crystal & space group & case & expt. & method & result \\
\hline
β-cesium chloride (CsCl) & - & - & CsCl (Pm-3m): linear thermal expansion coefficient 44.8 10⁻⁶/K (300 K), Grüneisen parameter 1.97 (at normal volume (V/V0 = 1)), standard entropy 101.17 J/(mol K) (298 K); CsCl (cubic, Pm-3m): heat capacity 52.46 J/(mol K) & DFT-PBEsol & mean linear thermal expansion coefficient at 300 K 35.39 10⁻⁶/K; mean Grüneisen parameter at 300 K 1.588; heat capacity at constant pressure at 300 K 51.70 J/(mol K); entropy at 298.15 K 104.54 J/(mol K) \\
InP (indium phosphide) & - & - & linear thermal expansion coefficient 4.5 10⁻⁶/K (cubic), Grüneisen parameter 0.6 (high-temperature value, thermal expansion), heat capacity 45.4 J/(mol K) (298 K), standard entropy 59.8 J/(mol K) (298.15 K, evaluated compilation) & DFT-PBEsol & mean linear thermal expansion coefficient at 300 K 4.428 10⁻⁶/K; mean Grüneisen parameter at 300 K 0.603; heat capacity at constant pressure at 300 K 45.30 J/(mol K); entropy at 298.15 K 64.44 J/(mol K) \\
W2Te3O15 & R-3c & element: Te & - & r2SCAN, harmonic & ratio of the lowest phonon gap's upper edge to its lower (1 if there is no gap) by r2SCAN 1.21; zero-point energy by r2SCAN 76.6 meV per atom; vibrational entropy at 298 K by r2SCAN 332 J/(mol K); mean frequency of Te's vibrations by r2SCAN 261 cm⁻¹; mean force constant of Te by r2SCAN 688 N/m; root-mean-square displacement of Te along one axis at 0 K by r2SCAN 0.0267 Å \\
matlockite (PbFCl) & P4/nmm & - & standard entropy 121.75 J/(mol K) & PET-OMAD-S (machine-learned potential) & entropy at 298.15 K 120.09 J/(mol K) \\
BaHgAsH & P3m1 & - & - & r2SCAN, harmonic, at constant volume & harmonic heat capacity at 298 K by r2SCAN 81.2 J/(mol K) \\
Ni4BP & P-6 & - & - & PBEsol, harmonic & ratio of the lowest phonon gap's upper edge to its lower (1 if there is no gap) by PBEsol 1.06; zero-point energy by PBEsol 50.1 meV per atom; vibrational entropy at 298 K by PBEsol 142.8 J/(mol K) \\
CsI$_{2}$Br (cesium bromodiiodide) & No. 160 & element: Cs & - & PBEsol, harmonic & ratio of the lowest phonon gap's upper edge to its lower (1 if there is no gap) by PBEsol 1.13; zero-point energy by PBEsol 11.8 meV per atom; vibrational entropy at 298 K by PBEsol 240.8 J/(mol K); harmonic heat capacity at 298 K by PBEsol 98.8 J/(mol K); mean frequency of Cs's vibrations by PBEsol 37 cm⁻¹; root-mean-square displacement of Cs along one axis at 298 K by PBEsol 0.277 Å \\
PbGeO$_{3}$ (lead metagermanate) & No. 148 & - & - & r2SCAN+rVV10, harmonic & ratio of the lowest phonon gap's upper edge to its lower (1 if there is no gap) by r2SCAN 1.07; zero-point energy by r2SCAN 67.1 meV per atom; vibrational entropy at 298 K by r2SCAN 106.5 J/(mol K) \\
Os$_{2}$VAl & No. 225 & - & - & r2SCAN, harmonic, at constant volume & harmonic heat capacity at 298 K by r2SCAN 89.2 J/(mol K) \\
ordered Sc$_{0.25}$Al$_{0.75}$N & No. 221 & - & - & DFT-PBEsol & mean linear thermal expansion coefficient at 300 K 8.866 10⁻⁶/K; mean Grüneisen parameter at 300 K 1.998; heat capacity at constant pressure at 300 K 36.04 J/(mol K); entropy at 298.15 K 26.72 J/(mol K) \\
MgPd$_{2}$Cu & No. 225 & element: Cu & - & r2SCAN, harmonic, at constant volume & harmonic heat capacity at 298 K by r2SCAN 93.6 J/(mol K) \\
ordered In$_{0.5}$Ga$_{0.5}$N & No. 160 & - & - & PET-OMAD-S (machine-learned potential) & entropy at 298.15 K 40.06 J/(mol K) \\
ilmenite-type magnesium metasilicate (MgSiO3) & - & P = 3 GPa & MgSiO3 (R-3) at ambient pressure: linear thermal expansion coefficient 8.13 10⁻⁶/K (298 to 876 K, X-ray cell volumes); MgSiO3 (ilmenite, R-3) at ambient pressure: linear thermal expansion coefficient 10 10⁻⁶/K (along c, 298 to 876 K), heat capacity 78 J/(mol K) (300 K); MgSiO3 (orthorhombic) at ambient pressure: Grüneisen parameter 0.926 (298 K, from measured expansion, bulk modulus and heat capacity) & PET-OMAD-S (machine-learned potential) & lowest optical phonon at the zone centre (negative if imaginary) 285.9 cm⁻¹; mean linear thermal expansion coefficient at 300 K 6.221 10⁻⁶/K; thermal expansion coefficient across the c axis at 300 K 5.889 10⁻⁶/K; thermal expansion coefficient along the c axis at 300 K 6.885 10⁻⁶/K; mean Grüneisen parameter at 300 K 1.289; heat capacity at constant pressure at 300 K 79.80 J/(mol K) \\
KC$_{4}$N$_{3}$ (potassium tricyanomethanide) & No. 167 & - & - & r2SCAN, quasi-harmonic to first order, at constant pressure & heat capacity at constant pressure at 300 K by r2SCAN 137.6 J/(mol K) \\
Tm$_{2}$AgIn & No. 123 & - & - & PBEsol, quasi-harmonic to first order, at constant pressure, with the electrons' part, if any & heat capacity at constant pressure at 300 K by PBEsol 102.0 J/(mol K) \\
GdCrH$_{9}$ & No. 187 & element: H & - & a learned potential, harmonic, at constant volume, on a structure that the potential relaxed and DFT didn't & harmonic heat capacity at 298 K by a learned potential 103 J/(mol K) \\